{"formula": "C10H12N2O7", "sg": "P1", "xc": "r²SCAN+rVV10", "electron band mass [mₑ]": 3.50}
{"formula": "BaEuF5", "sg": "C2/c", "xc": "r2SCAN", "highest spin moment in any atom-centred sphere [Bohr magnetons]": 5.90}
{"formula": "SrPtAl", "sg": "Pbcm", "xc": "r2SCAN", "abs. cross section per particle volume (small sphere in water, 400–700 nm) [μm²/μm³]": 16, "abs. cross section per particle volume (small sphere in water, 700–1350 nm) [μm²/μm³]": 6.4}
{"formula": "MnCo2Pd9", "sg": "P4/mmm", "xc": "HSE06", "magnetization M [μB/atom]": 1.00}
{"formula": "TlGaZrCl6", "sg": "P-31c", "xc": "r²SCAN+rVV10", "EFG tensor eigenvalue Vzz for Zr [×10²¹ V/m²]": 0.36, "(Vxx − Vyy)/Vzz at the Zr site": 0.00, "Zr quadrupolar coupling magnitude [MHz]": 1.51, "highest Zr NQR frequency [MHz]": 0.454, "EFG tensor eigenvalue Vzz for Cl [×10²¹ V/m²]": 4.88, "(Vxx − Vyy)/Vzz at the Cl site": 0.95}
{"formula": "C14H20N6O8S2Zn", "sg": "P-1", "xc": "r²SCAN+rVV10", "C11 [GPa]": 25.7, "C12 [GPa]": 9.7, "C13 [GPa]": 11.6, "C22 [GPa]": 45.7, "C23 [GPa]": 28.4, "C33 [GPa]": 50.2}
{"formula": "CoBPO4(OH)2", "sg": "P3_121", "xc": "r²SCAN+U and HSE06", "static k value": 6.3}
{"formula": "vysotskite (palladium sulfide)", "xc": "r2SCAN", "E_hull [meV atom⁻¹]": 0.0, "atomization energy per atom [eV atom⁻¹]": 3.99, "theoretical density [g/cm^3]": 6.61, "experimental value": "cohesive energy = 3.8 eV per atom, density = 6.6 g/cm³ (tetragonal, 298.15 K)"}
{"formula": "KCdSb", "sg": "P4/nmm", "case": "Cd on Sb's site", "xc": "HSE06", "(+/0) thermodynamic transition level above the valence band edge [eV]": 0.36, "(+/0) thermodynamic transition level below the conduction band edge [eV]": 0.01}
{"formula": "monoclinic dysprosium oxide", "sg": "C2/m", "xc": "r²SCAN+rVV10", "E_form [eV atom⁻¹]": -3.95, "experimental value": "Dy2O3 (Ia-3): formation enthalpy = -1863.1 kJ/mol, or -3.8619 eV/atom (298 K)"}
{"formula": "hexagonal close-packed iridium", "xc": "GFN1-xTB (tight binding)", "volume per atom [Å^3/atom]": 15.4, "experimental value": "Ir (Fm-3m): volume = 14.15 Å³/atom (diffraction)"}
{"formula": "YZnGa", "sg": "P-6m2", "xc": "PBEsol", "average DOS within approximately ±0.2 eV of the Fermi level [states/eV per atom]": 0.579, "average vF [10⁵ m/s]": 5.307, "energy relative to the P63/mmc phase [meV atom⁻¹]": 8.17}
{"formula": "CoPt7", "sg": "Fm-3m", "xc": "r2SCAN", "spin polarisation near the Fermi level [%]": -15.12, "G_VRH [GPa]": 78.64, "Young's modulus (Voigt–Reuss–Hill average) [GPa]": 214.1, "elastic stiffness constant C11 [GPa]": 332.5, "elastic stiffness constant C12 [GPa]": 219.2, "elastic stiffness constant C44 [GPa]": 97.96}
{"formula": "Ca2Pd2Bi3", "sg": "C2/m", "xc": "r²SCAN+rVV10", "plasma energy ħω_p [eV]": 3.85, "rms Fermi velocity ⟨v_F²⟩^(1/2) [×10⁵ m/s]": 5.77, "ρ0 × λ [×10⁻¹⁶ Ω m²]": 20.4, "plasma frequency along the direction where it is lowest [eV]": 3.26, "ωp,max [eV]": 4.33, "resistivity scaling figure of merit ρλ for the best axis [×10⁻¹⁶ Ω m²]": 17.1}
{"formula": "sodium hexathiohypodiphosphate (Na4P2S6)", "sg": "C2/m", "xc": "r2SCAN", "cv at 298 K [J g⁻¹ K⁻¹]": 0.758}
{"formula": "Ca3Mn2Si4O14", "sg": "C2/c", "xc": "r²SCAN+U", "Ca-projected mean phonon frequency [1/cm]": 197, "Mn-projected mean phonon frequency [1/cm]": 283, "Si-projected mean phonon frequency [1/cm]": 585, "O-projected mean phonon frequency [1/cm]": 493}